Compound & Space group & System & expt. & Theory & Remark & Result \\
\hline
CuAu3Ga3AlTe8 & P-4 & temperature: 600, bands: hse06, carriers: holes, doping: 19 & - & AMSET without the carriers' screening of phonons (r2SCAN's bands fitted to HSE06's, with spin-orbit coupling) & - & thermoelectric power from AMSET for 10¹⁹ holes/cm³ at 600 K 343 uV/K; p-type PF_max (AMSET, 600 K) 21.5 μW/(cm K²); AMSET best-axis power factor S²σ at optimal hole doping at 600 K 22.8 μW/(cm K²); ratio of the maximum p-type power factor along the best axis to the worst-axis power factor at the same carrier concentration (AMSET, 600 K) 1.2; figure of merit zT at 600 K and optimal hole doping, using an assumed value of κ$_l$ 0.80 \\
4H-SiC & No. 186 & $\mathrm{Be_{Si}}$–$\mathrm{F_{C}}$ & - & DFT (r2SCAN) & - & binding energy of the complex (($\mathrm{Be_{Si}}$-$\mathrm{F_{C}}$)$^{•}$ from $\mathrm{Be_{Si}}$′′ + $\mathrm{F_{C}}^{•••}$, energy cost of separating the pair) 4.38 eV; binding energy of the complex (($\mathrm{Be_{Si}}$-$\mathrm{F_{C}}$)′ from $\mathrm{Be_{Si}}$′′ + $\mathrm{F_{C}}^{•}$, energy cost of separating the pair) 2.66 eV \\
CrSnS2 & C2/m & - & - & DFT (r2SCAN) & - & average QTAIM atomic volume of Cr 9.3 Å³; average QTAIM atomic volume of Sn 28.3 Å³; average QTAIM atomic volume of S 23.0 Å³ \\
interstitial H at the NiSi(010)/Si(001) interface & - & 1.69×10¹⁴ atoms/cm² & - & hybrid DFT (HSE06) & another sort of site lies lower; this method puts another site lower; an idealized interface; the same calculation in r2SCAN failed its lab check & n-type Schottky barrier Φ$_{Bn}$ 0.54 eV; hole barrier height 0.61 eV \\
MgCN2 & R-3m & +1% uniaxial strain along [0001] & - & G0W0+BSE & - & ground-state direct-exciton binding energy 1.552 eV; refractive index at λ = 589 nm from the Bethe–Salpeter equation 1.813 \\
strontium zinc gallium silicide SrZnGa$_2$Si & No. 44 & - & - & DFT (r2SCAN) & - & number of electrons in occupied 3p states per Si atom 3.4; band center ε_3p − E$_F$ of occupied Si states -3.34 eV \\
intermetallic CaYRu$_2$In$_4$ & No. 38 & - & - & DFT (r2SCAN) & - & μ_0M_s 0.013 T; spin polarization P at the Fermi energy 5 % \\
strontium iridium oxide Sr$_4$IrO$_6$ & No. 167 & - & - & DFT (r2SCAN) & - & average phonon frequency of the Sr atoms 143 cm-1; average phonon frequency of the Ir atoms 184 cm-1; average phonon frequency of the O atoms 370 cm-1 \\
amorphous Sb50S25Se25 & - & - & - & r2SCAN+rVV10 & a learned potential made the glass & mass density 4.97 g/cm3 \\
yttrium lithium antimonide Y$_2$LiSb$_4$ & No. 115 & - & - & DFT (PBEsol) & without LO-TO splitting & highest Γ-point phonon frequency 461 cm-1 \\
SrPdP$_2$O$_7$ & No. 74 & - & - & DFT (r2SCAN) & - & second-order elastic constant C$_{11}$ 77.8 GPa; second-order elastic constant C$_{12}$ 49.6 GPa; second-order elastic constant C$_{13}$ 38.2 GPa; second-order elastic constant C$_{22}$ 130 GPa; second-order elastic constant C$_{23}$ 56.5 GPa; second-order elastic constant C$_{33}$ 173 GPa \\
CaMg2Co9 & R-3m & - & - & DFT (r2SCAN) & - & nearest-neighbour Co–Co distance 2.40 Å; d$_{NN}$(Mg–Co) 2.81 Å; d$_{NN}$(Ca–Co) 2.84 Å \\
thallium iron plutonium oxide TlFePuO$_6$ & No. 163 & - & - & hybrid DFT (HSE06) & - & computed energy gap 2.18 eV \\
niobium selenide Nb$_5$Se$_4$ & No. 87 & - & a = 9.852 Å (298 K, powder X-ray diffraction) & DFT (r2SCAN) & - & cell parameter a 9.945 Å; unit-cell edge length c 3.449 Å; ρ 7.599 g/cm3; mean nearest-neighbour (NN) spacing 2.639 Å \\
D019 Fe$_3$Ga & - & $\mathrm{Mg_{Fe}}$ defect, substituted fraction x = 1/18 & - & DFT (r2SCAN) & - & substitutional energy 0.71 eV \\
Sm(HCO$_2$)$_3$ & No. 160 & - & - & DFT (r2SCAN) & - & second-order elastic constant C$_{11}$ 144 GPa; second-order elastic constant C$_{12}$ 75.6 GPa; second-order elastic constant C$_{13}$ 55.3 GPa; second-order elastic constant C$_{33}$ 136 GPa; second-order elastic constant C$_{44}$ 35.2 GPa; second-order elastic constant C$_{14}$ -9.1 GPa \\
HgCd4S5 & R3m & - & - & r2SCAN and r2SCAN+rVV10 & - & max. EO coefficient r$_{ij}$ 7.35 pm/V; largest product of the cubed refractive index and the Pockels coefficient 115 pm/V; largest electro-optic n³r normalised to the permittivity along the field 10.3 pm/V \\
francium potassium tin sulfide FrKSnS$_3$ & No. 12 & - & - & r2SCAN+rVV10 & - & distance to the convex hull 0.0 meV/atom; ρ 3.99 g/cm3; formation energy with SOC -1.108 eV/atom \\
glassy W$_{0.25}$O$_{0.75}$ & - & $\mathrm{Cu_{i}}$ defect, E$_F$ = E$_{VBM}$, μ_Cu = E(fcc Cu) per atom, average over sites & - & DFT (r2SCAN) & the same calculation in HSE06 failed its lab check; a learned potential made the glass & defect formation energy (q = +2) -3.97 eV; defect formation energy (q = +1) -2.45 eV; defect formation energy (q = 0) 0.17 eV; defect formation energy (q = -1) 2.85 eV \\
silver tantalum telluride AgTa$_2$Te$_4$ & No. 6 & - & - & r2SCAN+rVV10 & - & modulus of elasticity in shear 26.4 GPa; Young's modulus 68.9 GPa; Poisson coefficient 0.31; ρ 9.06 g/cm3; bulk modulus B 58.0 GPa; elastic anisotropy index Aᵁ 1.4 \\
Ag$_2$HgSiS$_4$ & No. 31 & - & - & HSE06 + SOC & - & σ$_{aa}$/τ at zero doping and T = 900 K 0.00022 ×10¹⁸ per Ω m s; undoped electrical conductivity over relaxation time along the b axis at 900 K 0.00013 ×10¹⁸ per Ω m s; c-axis electrical conductivity per relaxation time σ/τ of the undoped material at 900 K 0.00015 ×10¹⁸ per Ω m s \\
YAlCO & No. 166 & uniaxially strained by -1.6% along [11$\bar{2}$0] & - & DFT (r2SCAN) & - & unit-cell edge length c 31.11 Å; ρ 4.515 g/cm3; mean nearest-neighbour (NN) spacing 2.031 Å; shortest bond length from O to its first coordination sphere 1.819 Å; maximum first-shell O–neighbour separation r$_{max}$ 1.819 Å; average lateral strain 0.359 % \\
intermetallic HfSn$_2$ & No. 191 & - & - & r2SCAN+rVV10 & - & ρ 10.08 g/cm3; energy relative to competing phases 364 meV/atom; cohesive energy (E$_{coh}$) 4.50 eV/atom; N(E$_F$) 0.53 per eV per atom \\
cesium bismuth oxide CsBiO$_2$ & No. 15 & - & - & DFT (r2SCAN) & - & largest ω$_{LO}$ among the polar modes 595 cm-1 \\